DFT results

With LDA, we obtain for SnNi2Hf [Fm-3m, #225] (at the lattice parameters of TiNi2Sn) a net magnetic moment μ of 0.0 μB per atom.

With HSE06, we obtain for BPS4 [I222, #23] a theoretical minimum vertical gap between the valence and conduction bands of 4.00 eV, a mass density of 1.66 g/cm³ and an energy relative to the most stable decomposition products of -47 meV atom⁻¹. Experiment gives BPS4 (alloy, Ibam) a band gap of 3.3 eV (UV-vis-NIR spectroscopy). Experiment gives BPS4 (α, orthorhombic, I222) a density of 1.98 g/cm³ (experimental, not X-ray).

Calculations on Li8Te3O [Pm-3m] with PBE yield a conduction-band effective mass of 0.38 m_e.

Calculations on MgGeTe2 [R-3m, #166] with r²SCAN+rVV10 yield a mass density of 5.53 g/cm³, an energy relative to the most stable decomposition products of 80 meV atom⁻¹ and a cohesive energy (E_coh) of 3.19 eV/atom.

Calculations on Co3YB [Pm-3m, #221] with r²SCAN yield a largest site-resolved magnetic moment of 1.10 μ_B, a J_s of 0.00 T, an absolute value of the spin polarization at E_F of 0.0 % and a ferromagnetic stabilization energy relative to the lowest competing magnetic order of -7 meV per magnetic atom.

Calculations on a neutral vacancy on the Ge sublattice (site 1 of 5) in ordered Ge2.5Sn0.5N4 [Pm, #6] (supercell size: 28 atoms, reference: pure elements) with LDA (remark: doubtful: it includes the strain energy of another functional's geometry) yield an energy of formation of 9.7 eV.

Calculations on Fe2CsAs2 [I4/mmm, #139] (double counting: following, kelvin: 600) with PBEsol+DMFT at 600 K, paramagnetic yield a DMFT-calculated electronic gap of the paramagnet of 0.0 eV, a largest long-time local moment (z component, paramagnetic DMFT) of 2.9 μ_B and a highest DMFT-calculated instantaneous local moment along the quantization axis of 3.11 μ_B. As measured, Fe2CsAs2 (122-type iron pnictide, I4/mmm) has a band gap of 0 eV (metallic, no gap).

With r²SCAN+rVV10, we obtain for BiK4Cs2P [P4/mmm, #123] a net magnetic moment μ of 0.0 μB per atom.

With r²SCAN, we obtain for Pt2Ac [Fd-3m, #227] a theoretical band gap of 0.0 eV.

Calculations on SnCuLa2O6 [P2_1/c, #14] (element: Cu) with PBEsol+U+V (U and V by linear response) yield a fundamental gap from Hubbard-corrected PBEsol (PBEsol+U+V) of 2.77 eV.

Calculations on NaTi6H2Cl14 [P-3m1] (double counting: following, kelvin: 600) with PBEsol+DMFT at 600 K, paramagnetic yield a DMFT-calculated electronic gap of the paramagnet of 0.0 eV, an effective mass enhancement from dynamical mean-field theory of 2.9, a γ_DMFT per f.u. of 167.4 mJ/(mol K²), a largest long-time local moment (z component, paramagnetic DMFT) of 0.9 μ_B and a highest DMFT-calculated instantaneous local moment along the quantization axis of 1.64 μ_B.

Calculations on rock-salt TaC [Fm-3m] (at 4 GPa) with PBEsol yield a mean atomic volume of 11 Å3/atom. As measured, TaC (Fm-3m) at ambient pressure has a volume of 11.04 Å³/atom (diffraction).

With r²SCAN, we obtain for Cs2BiCuBr6 [Fm-3m] (no spin) a formation energy from the elements of -1.3 eV/atom.

With rev-vdW-DF2, we obtain for TiPdSi [F-43m] a theoretical minimum vertical band gap of 1.537 eV.

Calculations on ZnFeRbP2 [I-4m2, #119] with r²SCAN linear response, Monte Carlo yield an antiferromagnetic ordering temperature T_N from linear-response exchange parameters of 668 K.

With HSE06, we obtain for Ti2LiK3O6 [C2/m, #12] (remark: without LO-TO splitting) a highest optical phonon frequency at Γ of 636 cm-1.

Calculations on B2 AlRu with PBEsol yield a mean atomic volume of 13 Å3/atom. Experiment gives AlRu (Pm-3m) a volume of 13.39 Å³/atom (diffraction).

With r²SCAN, we obtain for GaCo4Mn2P [I4_1/amd, #141] a largest site-resolved magnetic moment of 3.12 μ_B, a J_s of 1.32 T, an absolute value of the spin polarization at E_F of 90 % and a ferromagnetic stabilization energy relative to the lowest competing magnetic order of 160 meV per magnetic atom.

Calculations on InBr [Cmcm, #63] with AFQMC on cohesion (against r²SCAN+rVV10) yield a cohesive energy correction ΔE_coh from AFQMC of 0.01 eV/atom.

With PBE0, we obtain for PdF2 [I4_1/amd, #141] a formation energy from the elements of -1.4 eV/atom. As measured, PdF2 (phase not stated) has a formation enthalpy of -112 kcal/mol (298 K).

Calculations on KLiMoO4 [Cc] with r²SCAN yield an electron self-trapping energy of 0.98 eV, a separation between the self-trapped electron level and the bottom of the conduction band of 2.23 eV and a Mo-centered electron polaron level depth of 2.23 eV.

With SevenNet-l3i5 (machine-learned potential), we obtain for Al2PbC2 [P-3m1, #164] a lowest ω_opt(Γ) (< 0 if imaginary) of -205.1 cm-1.

Calculations on NbGaGe [Fdd2] with r²SCAN yield a line resistivity at 8 nm linewidth and 300 K (square cross-section, r2SCAN) of 37.1 uOhm cm.

With r²SCAN, we obtain for Ir4GeP [P4/mmm] an integrated solar absorptance A_sol of an optically flat surface of 30 %, a LSPR quality factor −ε′/ε″ (λ = 800 nm) of 3.30, a reflectance at 800 nm of 89 %, a daylight transmittance at a film thickness of 10 nm of 46 % and a reflectance contrast between polarisations at 800 nm of 1 points.